First-principles data

Ca3Pd2Sn2 (Pbcm); HSE06 hybrid DFT; calculated energy gap 0.00 eV
Y2In2SeS5 (Cm); r²SCAN+D3(BJ); calculated energy gap 1.05 eV
C2HCsN8 (Pc); HSE06 hybrid DFT; calculated energy gap 5.08 eV
ordered In0.75Ga0.25P0.25As0.75 (Cm), +1% equibiaxial strain in (001); evGW@r²SCAN; calculated energy gap 0.51 eV
K2LiAl3F12 (R-3m); HSE06 hybrid DFT; calculated energy gap 8.97 eV
K2ReF6 (dipotassium hexafluororhenate) (P-3m1); HSE06 hybrid DFT; calculated energy gap 4.10 eV
Ga2TeSe (R-3m), +4.5% shear strain between [11-20] and [1-100]; DFT-LDA; calculated energy gap 0.00 eV; vs observed: GaTe0.5Se0.5 (alloy, monoclinic, C2/m): band gap 1.8 eV (nanostructure, photoluminescence)
In4Sn4Bi3Sb (P-43m), at 1 GPa; GGA-PBEsol; calculated energy gap 0.00 eV